Calculated properties

We ran r2SCAN on CaSiAs2S6 (space group P21/c) and found that its cell volume per atom is 25.8 Å³/atom. When rhombohedral AlGa12Zn6 (space group No. 148) is calculated with r2SCAN, the cell volume per atom is 17.6 Å³/atom. We ran r2SCAN on triclinic GeNi8Si7 (space group No. 2) and found that its cell volume per atom is 12.1 Å³/atom. We ran r2SCAN on tetragonal HfPSc (space group No. 129) and found that its cell volume per atom is 18.7 Å³/atom. We ran PBEsol on Ba2Co3IrCu2 (space group Pm) and found that its cell volume per atom is 20.0 Å³/atom. We ran r2SCAN on monoclinic CuF8K2Rb (space group No. 10) and found that its cell volume per atom is 15.8 Å³/atom. We ran r²SCAN+U on schafarzikite (FeO4Sb2) and found that its cell volume per atom is 16.0 Å³/atom. Experimentally, it has a volume of 15.60 Å³/atom (diffraction). When triclinic C14H12F12I2N2 (space group No. 2) is calculated with LDA, the cell volume per atom is 10.4 Å³/atom. In experiments on it, the volume is 12.08 Å³/atom (90 K, diffraction). When orthorhombic Rh5Ta2Ti (space group No. 55) is calculated with r2SCAN, the cell volume per atom is 14.9 Å³/atom. We ran r²SCAN+rVV10 on La2MgS4 (space group Pnma) and found that its cell volume per atom is 28.0 Å³/atom. We ran r2SCAN on tetragonal Np4S10U (space group No. 87) and found that its cell volume per atom is 22.9 Å³/atom. When cubic CsRbS (space group No. 216) is calculated with PET-MAD-S 1.6 (machine-learned potential), the cell volume per atom is 42.3 Å³/atom. When triclinic Al2K2S3Se (space group No. 1) is calculated with PBEsol, the cell volume per atom is 30.7 Å³/atom. We ran r2SCAN on tetragonal AlBe4Cu3Ni5Zn (space group No. 99) and found that its cell volume per atom is 10.1 Å³/atom. We ran MACE-MPA-0 (machine-learned potential) on Zn2GaPN4 (space group I-4) and found that its cell volume per atom is 10.9 Å³/atom. We ran PET-OMAD-S (machine-learned potential) on tetragonal Al6NbTa (space group No. 129) (2/2 superlattice) and found that its cell volume per atom is 15.6 Å³/atom. When rhombohedral Cu3Mg2S4Te (space group No. 160) is calculated with r2SCAN, the cell volume per atom is 20.9 Å³/atom. When tetragonal Hg3MnSe4 (space group No. 111) is calculated with HISS, the cell volume per atom is 28.1 Å³/atom. We ran r2SCAN on monoclinic AuSn3Y3 (space group No. 12) and found that its cell volume per atom is 25.7 Å³/atom. When triclinic AsGe2N39Si18Zn20 (space group No. 1) is calculated with r2SCAN, the cell volume per atom is 10.6 Å³/atom. When tetragonal BaO5PdSm2 (space group No. 127) is calculated with r2SCAN, the cell volume per atom is 14.6 Å³/atom. Experimentally, it has a volume of 14.52 Å³/atom (diffraction). When monoclinic Co3Li4MnO16P4 (space group No. 6) is calculated with r²SCAN+U, the cell volume per atom is 10.3 Å³/atom. When triclinic C14H10O4N2 (space group No. 2) is calculated with r²SCAN+rVV10, the cell volume per atom is 9.2 Å³/atom. Measurements on it find a volume of 9.91 Å³/atom (293 K, diffraction). We ran PBEsol on tetragonal Mg4SnTe5 (space group No. 139) and found that its cell volume per atom is 27.0 Å³/atom. When monoclinic KNdO3Pd (space group No. 12) is calculated with r2SCAN, the cell volume per atom is 15.6 Å³/atom. When KNdO3Pd (C2/m) is measured, the volume is 15.45 Å³/atom (294 K, diffraction). We ran LDA on hexagonal BiCaLi (space group No. 186) and found that its cell volume per atom is 30.2 Å³/atom. We ran r2SCAN on monoclinic Cu6Ga2Mn (space group No. 12) and found that its cell volume per atom is 13.1 Å³/atom. We ran r2SCAN on tetragonal Bi2ClLaO4 (space group No. 123) and found that its cell volume per atom is 17.9 Å³/atom. We ran r²SCAN+SOC on orthorhombic AlO4W (space group No. 65) and found that its cell volume per atom is 9.9 Å³/atom. In experiments on AlO4W (C2/m), the volume is 9.78 Å³/atom (diffraction). When LiCuSe (space group P63/mmc) is calculated with PBE0-1/3, the cell volume per atom is 17.0 Å³/atom. When L12 Rh3Ti is calculated with CHGNet 0.3.0 (machine-learned potential), the cell volume per atom is 14.4 Å³/atom. When Rh3Ti (Pm-3m) is measured, the volume is 13.96 Å³/atom (diffraction). We ran r2SCAN on tetragonal bismuth dioxide (space group No. 141) and found that its cell volume per atom is 17.5 Å³/atom. When BiO2 (P21/m) is measured, the volume is 23.80 Å³/atom (298 K, diffraction).